Computed values

Measurements on Co3C (Pnma) find a bulk modulus of 237 GPa (synchrotron XRD in a diamond anvil cell). Co3C in Pnma was studied in DFT (r2SCAN), where its slope of ln(magnetic moment) vs. ln(volume) equals 1.00 and its bulk modulus −V(∂P/∂V) equals 249 GPa.
Within PET-MAD-S 1.6 (machine-learned potential), TaHfInC in P6̄m2, #187 is found to have a C44 of 84.59 GPa, a Hill-averaged Poisson ratio of 0.237, an isotropic aggregate V_P of 4.356 km/s, a polycrystalline shear wave velocity of 2.557 km/s and a Debye temperature from elastic constants of 331.1 K.
Within r2SCAN shifted to the HSE06 gap, Dy₂HfS₅ in Pnma, #62 (remark: 4f levels left out) is found to have a computed absorption onset energy minus bandgap of 0.53 eV, a direct absorption onset at α = 10 μm⁻¹ of 3.26 eV, a direct optical absorption coefficient α at λ = 589 nm of 0.15 per μm and a limiting efficiency of a 0.5-micrometre-thick solar cell based on the direct absorption spectrum of 11.2 %.
Within r2SCANh, CdInAlSe4 in I-4 is found to have an atomic volume of 28 Å³/atom.
Within DFT (r2SCAN), the (111̄) Zn₂TiO₄ surface in C2/m, #12 is found to have a surface energy γ of 0.9 J m-2.
Y₂W₄Ni₃C₃ in C2/c, #15 was studied in DFT (r2SCAN), where its heat of formation equals -0.2 eV atom⁻¹.
Bi(0001) on a TiN(110) substrate was studied in r2SCAN+rVV10, where its W_sep equals 1.11 J m-2, its work of adhesion (limited to the metal's work of cohesion) equals 0.62 J m-2, its contact angle equals 0 ° and its equilibrium interfacial distance d_0 equals 2.64 Å.
SrIr2B2 in Fddd was studied in DFT (r2SCAN), where its ħω_p (intraband, unscreened) equals 2.38 eV, its smallest principal value of unscreened ħω_p equals 1.90 eV, its lowest bulk plasmon energy equals 15.57 eV, its α_s (opaque sample) equals 55 %, its visible transmittance T_vis at a film thickness of 10 nm equals 32 % and its width of the hyperbolic region equals 0.00 eV.